Computed values

compound	symmetry	case	method	result	measured
W₂Ni	I4/mcm, No. 140	-	DFT-LDA	near-Fermi-level density of states (DOS, window half-width ≈ 0.2 eV) 1.035 states/eV per atom	-
IrSn2	Fm-3m	-0.75% biaxial strain in the (110) plane	r²SCAN	near-Fermi-level density of states (DOS, window half-width ≈ 0.2 eV) 0.398 states/eV per atom; mean Fermi speed 8.054 10⁵ m/s; strain energy per atom 0.881 meV per atom; mean in-plane stress σ_∥ (positive = tensile) -1.032 GPa	-
IrCuAl₃	I4mm, No. 107	-	optB88-vdW	near-Fermi-level density of states (DOS, window half-width ≈ 0.2 eV) 0.371 states/eV per atom	-
hexagonal Mn3Ge	P63/mmc	-	GGA-PBEsol	near-Fermi-level density of states (DOS, window half-width ≈ 0.2 eV) 1.288 states/eV per atom; spin polarization around the Fermi energy 52.36 %; maximum local spin moment 1.463 μ_B	ordered moment 2.2 μB (hexagonal, breathing kagome, for Mn, 10 K, polarized neutron diffraction)
Ni₅InAs	P4/mmm, No. 123	-	r²SCAN	near-Fermi-level density of states (DOS, window half-width ≈ 0.2 eV) 0.215 states/eV per atom	-
CoNi (001)	C2/m, No. 12	film thickness 7.5 Å	GGA-PBEsol	near-Fermi-level density of states (DOS, window half-width ≈ 0.2 eV) 1.235 states/eV per atom; spin polarization around the Fermi energy -74.74 %; maximum local spin moment 1.732 μ_B	-
Ta₂TiV₂N₅	P3m1, No. 156	-	r²SCAN	near-Fermi-level density of states (DOS, window half-width ≈ 0.2 eV) 0.297 states/eV per atom	-
BaZrPd2Sb2	P-3m1	+3% biaxial strain in the (0001) plane	WC	near-Fermi-level density of states (DOS, window half-width ≈ 0.2 eV) 0.578 states/eV per atom	-